Computed values

* C2H2N6O4 (P21/c), at 6 GPa: r²SCAN+rVV10 theoretical E_g (direct) 3.159 eV
* Ag2InAlTe2Se2 (P1): optPBE-vdW theoretical bandgap 0.42 eV
* LuScCu2O4 (P-3m1): DFT-PBEsol K_0 140 GPa
* VPt3 (P21/m): r²SCAN+rVV10 formation energy -0.50 eV atom⁻¹ [measured: VPt3 (I4/mmm): formation enthalpy -110 kJ/mol, or -0.284 eV/atom (direct synthesis calorimetry at 1473 K)]
* potassium gallium bismuth hydride KGaBiH (P3m1, #156): r²SCAN+rVV10 abs(C_Q) for Ga 21.4 MHz, highest ν_NQR(Ga) 10.7 MHz, V_zz(Bi) -42.9 ×10²¹ V/m², quadrupole asymmetry parameter for bismuth 0.00, abs(C_Q) for Bi 438 MHz, highest ν_NQR(Bi) 72.9 MHz
* Co-Fe-Al compound Co2FeAl (P4/mmm, #123): DFT (r2SCAN) magnetization M 1.25 μB/atom [measured: Co2FeAl (Heusler, Fm-3m): saturation moment per atom 1.24 μB]
* rubidium neodymium telluride RbNdTe2 (R-3m, #166), electrons in the conduction band: r²SCAN + spin-orbit coupling maximum power factor divided by relaxation time at room temperature 13 ×10¹⁰ W/(m K² s), maximum power factor divided by relaxation time at 600 K 36 ×10¹⁰ W/(m K² s), maximum power factor divided by relaxation time at 900 K 61 ×10¹⁰ W/(m K² s)
* Nb-V-Ru compound Nb3V8Ru (R3m, #160): DFT (r2SCAN) D(E_F) 0.56 per eV per atom